[r²SCAN] C5H9ClN6O2 (P21): r2SCAN band gap without spin-orbit coupling = 2.92 eV
[r²SCAN] Sb4O10SH2 (Pca21): r2SCAN band gap without spin-orbit coupling = 3.92 eV
[r²SCAN] CuBaPS4 (I-4): r2SCAN band gap without spin-orbit coupling = 2.29 eV
[r²SCAN] C12H12BrIO2 (P-1): r2SCAN band gap without spin-orbit coupling = 3.63 eV
[r²SCAN] hexagonal LaCl3 (P63/m): r2SCAN band gap without spin-orbit coupling = 4.42 eV; vs measured: band gap 7.0 eV
[r²SCAN] wurtz-stannite CdAg2GeS4: r2SCAN band gap without spin-orbit coupling = 1.08 eV; vs measured: CdAg2GeS4 (orthorhombic, Pna2_1, Pna21): band gap 2.32 eV
[r²SCAN] C11H12N4O (P-1): r2SCAN band gap without spin-orbit coupling = 3.37 eV
[r²SCAN] ordered GaTeI0.5Br0.5 (Cm): r2SCAN band gap without spin-orbit coupling = 1.22 eV